NaCl-type TlI
functional: hybrid DFT (HSE06)
calculated band gap Eg: 2.8 eV
expt.: TlI (Cmcm): band gap = 2.87 eV (single crystal, 2 K, polarised reflectance)

B2AsSb (space group No. 115), +4.5% shear strain between [100] and [001]
functional: evGW0@PBEsol
calculated band gap Eg: 1.1 eV

AlGa2NAs2 (space group No. 44)
functional: DFT (r2SCAN)
calculated band gap Eg: 0.0 eV

Po3Bi2, sheet, two layers, turned 180°, Po over a deeper Po
functional: HSEsol
calculated band gap Eg: 0.4 eV

LiSr2AuO4 (space group P4/mmm), +2% biaxial strain in the (001) plane
functional: WC
calculated band gap Eg: 1.3 eV

Sc4AsP3 (space group Cmmm)
functional: hybrid DFT (HSE06)
calculated band gap Eg: 0.0 eV

Ag2PtCl6 (space group No. 148)
functional: hybrid DFT (HSE06)
calculated band gap Eg: 2.8 eV

VPdPt14 (space group No. 123)
functional: DFT (r2SCAN)
calculated band gap Eg: 0.0 eV

W2PtNi (space group No. 25)
functional: DFT-PBEsol
calculated band gap Eg: 0.0 eV

SrLu5Al5SiO18 (space group P21)
functional: hybrid DFT (HSE06)
calculated band gap Eg: 7.5 eV

Rb2KH3 (space group No. 71)
functional: r2SCAN+rVV10
calculated band gap Eg: 3.4 eV

Rb3OsO5 (space group Cmcm)
functional: hybrid DFT (HSE06)
calculated band gap Eg: 1.4 eV